{"formula": "EuTiO3", "sg": "Pm-3m", "xc": "HSE06", "remark": "in its own antiferromagnetic order", "net spin moment [Bohr magnetons per atom]": 0.00, "expt.": "EuTiO3 (perovskite, slightly tetragonal at low temperature, I4/mcm): saturation moment per atom = 1.346 μB (powder, SQUID magnetometry)"}
{"formula": "Y3InO6", "sg": "Cmc21", "xc": "r2SCAN", "remark": "signs depend on the cell's orientation", "electro-optic tensor element r23 [pm/V]": 5.05, "electro-optic tensor element r33 [pm/V]": 3.57, "electro-optic tensor element r13 [pm/V]": -1.51, "electro-optic tensor element r51 [pm/V]": -0.39, "electro-optic tensor element r42 [pm/V]": 0.21}